DFT results

With PBE, we obtain for Cs3 O4 P1 (space group #59) a formation enthalpy of -2.11 eV/atom. Experiment gives Cs3 O4 P1 (Pnma) a formation enthalpy of -1909 kJ/mol (298 K). Calculations on As1 Si1 W1 (space group #129) with PBE yield a bulk elastic modulus of 169 GPa. With PET-OMAD-S (machine-learned potential), we obtain for Pd2 Si2 Zr1 (space group #139) an elastic stiffness coefficient c44 of 71.53 GPa, an isotropic Poisson ratio (VRH) of 0.341, a longitudinal sound speed in the polycrystalline material of 5.651 km/s, a S-wave velocity of the polycrystalline material of 2.777 km/s and a Debye temperature from elastic wave velocities of 372.5 K. With r²SCAN, we obtain for Na1 P1 Zn1 (space group #194) a density ρ of 3.32 g cm⁻³, an energy relative to competing phases of -104 meV/atom and a cohesive energy (E_coh) of 2.53 eV/atom. With r²SCAN, we obtain for Cu1 Li3 N2 Sr1 (space group #109) a magnetic moment of 0.00 μ_B/atom. With r²SCAN+U, we obtain for Fe3 O6 V1 (space group #7) a density ρ of 5.14 g cm⁻³ and an energy relative to competing phases of 8 meV/atom. Calculations on Cl6 Er1 Lu1 (space group #38) with r²SCAN+rVV10 yield a density ρ of 5.00 g cm⁻³ and an energy relative to competing phases of 8 meV/atom. Calculations on Rb4Pb2Ti3O7 (space group P-1) with r²SCAN yield an atomic volume of 23.0 Å³/atom. Calculations on Cl6 Cs1 K1 Sb1 (space group #2) with HSEsol yield a calculated energy band gap of 0.91 eV. Calculations on Mg1 O3 Si1 (space group #167) with PBEsol yield a lowest zone-center optical phonon frequency (negative if imaginary) of 76.28 cm-1, an average electronic part of the relative permittivity of 3.288, an orientationally averaged refractive index in the long-wavelength limit of 1.813 and an optical birefringence (extraordinary minus ordinary) of 0.004. In experiments on Mg1 O3 Si1 (Pbca), the electronic permittivity is 2.66 (along c, 60 K, polarised infrared reflectance). In experiments on Mg1 O3 Si1 (clinoenstatite), the refractive index is 1.66 (at 589 nm, single value). In experiments on Mg1 O3 Si1 (enstatite, Pbca), the size of the birefringence is 0.009 (single crystal, at 589 nm, natural mineral, gamma minus alpha). Calculations on paraelectric hexagonal YGaO₃ with r²SCAN yield a bulk elastic modulus of 180 GPa. With BLYP, we obtain for Al1 Au1 Te2 (space group #156) a calculated energy band gap of 0.00 eV. With HSE06, we obtain for Li2 O6 Sn1 Te1 (space group #34) a calculated min. direct gap of 4.21 eV. In the lab, it shows a band gap of 4.0 eV. Calculations on Li2PdO2 (space group Immm) (-1.5% uniaxial strain along [010]) with PBE0@PBE yield a calculated smallest valence-to-conduction band gap at the same k-point of 4.456 eV. Calculations on KY2NiO5 (space group Pnma) with r²SCAN+U yield a density ρ of 4.97 g cm⁻³ and an energy relative to competing phases of 46 meV/atom. With PBEsol, we obtain for bcc Nb (-0.75% biaxial strain in the (001) plane) an atomic volume of 17.4 Å³/atom. In the lab, unstrained Nb (Im-3m) shows a volume of 18.56 Å³/atom (diffraction).